| Compound | Symmetry | Case | Functional | Remark | Calculated energy gap [eV] | lab value |
|---|---|---|---|---|---|---|
| tetragonal Mg4Pd5Au(1 1 0) surface | P4/mmm, no. 123 | slab thickness = 4.5 Å | HSE03 | - | 0.00 | - |
| monoclinic Ca2MnN2 | C2/m, no. 12 | - | DFT-HSE06 | - | 0.65 | - |
| monoclinic SnGeSTe | Pm, no. 6 | uniaxial strain ε = +3% along [010] | DFT (LDA) | - | 0.45 | - |
| triclinic C13H21BrMgO | P-1, no. 2 | - | DFT-HSE06 | - | 5.10 | - |
| hexagonal Ba4Ta2O9 | P6_3/m, no. 176 | - | r2SCANh | - | 5.43 | - |
| tetragonal Pu2InGe | P4/mmm, no. 123 | - | DFT-HSE06 | not the ground state; doubtful: it relaxed to a cell whose proportions differ from the given one's by over 8% | 0.00 | - |
| monoclinic InAl2GaAsBi3 | Pm, no. 6 | - | DFT-HSE06 | - | 0.00 | - |
| tetragonal K3TlI4 | I4/mmm, no. 139 | - | DFT-HSE06 | - | 3.60 | - |
| rhombohedral CdCl2 | R-3m, no. 166 | - | HSE06+D3(BJ) | - | 4.99 | CdCl2 (phase not stated): band gap 6.7 eV (35 K, approximate, onset of interband transition above exciton peak, reflectance) |
| trigonal BaCu2GeS4 | P3_121, no. 152 | - | r2SCAN0 | - | 3.49 | band gap 2.47 eV (powder) |
| cubic ScRuPtIn | F-43m, no. 216 | - | DFT-HSE06 | - | 0.00 | - |
| KTl3U2Te6 | C2/m | - | DFT-HSE06 | - | 1.05 | - |
| orthorhombic Zn2TiO4 | Pbam, no. 55 | cell parameters taken from Zn2HfO4 | DFT-HSE06 | - | 3.75 | unstrained Zn2TiO4 (cubic inverse spinel, Fd-3m): optical gap 3.56 eV (direct Tauc plot, phase assigned within multiphase powder, diffuse reflectance Tauc plot) |
| monoclinic SiGe2N4 | P2_1/m, no. 11 | - | DFT-r2SCAN | - | 3.43 | - |
| In2BiSb | P21/m | +1.5% biaxial strain in the (100) plane | DFT-PBEsol | - | 0.00 | - |
| C15H13NO | Cc | - | DFT-HSE06 | - | 3.63 | - |
| orthorhombic BaHfSe3 | Pnma, no. 62 | start: r²SCAN | GW (G0W0 from r2SCAN) | - | 1.44 | - |
| Sc6O | P-31m | at 2 GPa | DFT-HSE06 | - | 0.00 | - |
| trigonal SrCa2As2 | P-3m1, no. 164 | - | DFT-HSE06 | - | 2.20 | - |
| rhombohedral CaSnO3(10-11) surface | R-3, no. 148 | slab thickness = 13.6 Å | HISS+SOC | - | 4.62 | bulk CaSnO3 (R-3): band gap 4.4 eV (powder, optical absorption) |
| orthorhombic CuPAsN | I2_12_12_1, no. 24 | - | BEEF-vdW | - | 0.00 | - |
| Ca3PuO6 | R-3 | - | DFT-HSE06 | - | 2.85 | - |
| orthorhombic CTe2 | Pbcn, no. 60 | under an applied pressure of 1.5 GPa | DFT (LDA) | - | 0.35 | - |
| rhombohedral CaCdSbI | R-3m, no. 166 | - | r2SCAN+rVV10 | - | 1.11 | - |
| monoclinic Na5GaGe2 | P2_1/m, no. 11 | - | DFT-HSE06 | - | 0.39 | - |
| orthorhombic La2YNi | Cmcm, no. 63 | - | DFT-r2SCAN | - | 0.00 | - |
| weberite-type Dy3TaO7 | C222_1, no. 20 | - | r2SCAN0 | 4f levels left out | 6.29 | - |
| hexagonal Zr6MnTe2 | P-62m, no. 189 | - | DFT-r2SCAN | - | 0.00 | - |
| TaCo4Ga3 | I4/mmm | (100) surface, 6.1 Å film | DFT-HSE06 | - | 0.00 | - |
| tetragonal Ac3VN5 | I4/mcm, no. 140 | - | DFT-HSE06 | - | 0.00 | - |
| rhombohedral NaLi2SbCl6 | R3, no. 146 | - | DFT-HSE06 | - | 4.39 | - |
| Zn2SeS | P-4m2 | 2 + 2 superlattice | vdW-DF-C09 | - | 1.65 | - |